First-principles data

Compound  Space group  System  Method  Remark  Result  experimental value
Ge4Ir6As4S9  Cmc2_1  -  PBEsol  -  volume 16.8 Å³ per atom  -
NbMo  Pm-3m  -  optB88-vdW  -  density of states within about 0.2 eV of the Fermi level 0.605 states/eV per atom  -
Sn2SSe3  P21/m  sheet, 2 layers  PBE+D3(BJ)  -  cleavage energy 0.37 J/m²  -
LuAgSn  P-62m  -  r2SCAN  -  density 9.87 g/cm³; cohesive energy 4.02 eV/atom; states at Fermi level 0.13 per eV per atom  -
Bi2O2Se  I4/mmm  +2.25% biaxial strain in the (001) plane  PBE+D4  doubtful: the gap is so narrow that the bands may be inverted  mean electron effective mass 0.14 electron masses  unstrained Bi2O2Se (body-centred tetragonal, I4/mmm): electron mass = 0.14 m_e (single crystal, in the basal plane, 10 K, ARPES)
Li2AuGe  F-43m  -  LDA  -  volume 14.0 Å³ per atom  volume = 14.68 Å³/atom (diffraction)
LuGa3  -  (111) thin film, ca. 10 Å thick  PBE  -  lattice constant a 5.969 Å; mean distance to the nearest neighbour 2.910 Å; height between the outermost atoms 7.623 Å  -
CdI2-type tin(IV) selenide  -  -  derived from HSE06+D3 and from r2SCAN's bands fitted to HSE06's (with spin-orbit coupling)  -  calculated band gap with spin-orbit coupling 1.07 eV  band gap = 1.0 eV (n-type)